Computed values

Q: What does r²SCAN give for Au5Ag (space group R32)?
A: The cell volume per atom is 17.5 Å³/atom.

Q: What does PET-OMat-S (machine-learned potential) give for trigonal SrZn2Sb2 (strontium zinc antimonide) (space group P-3m1)?
A: The cell volume per atom is 28.0 Å³/atom.
Experiment gives SrZn2Sb2 (P-3m1) a volume of 27.06 Å³/atom (diffraction).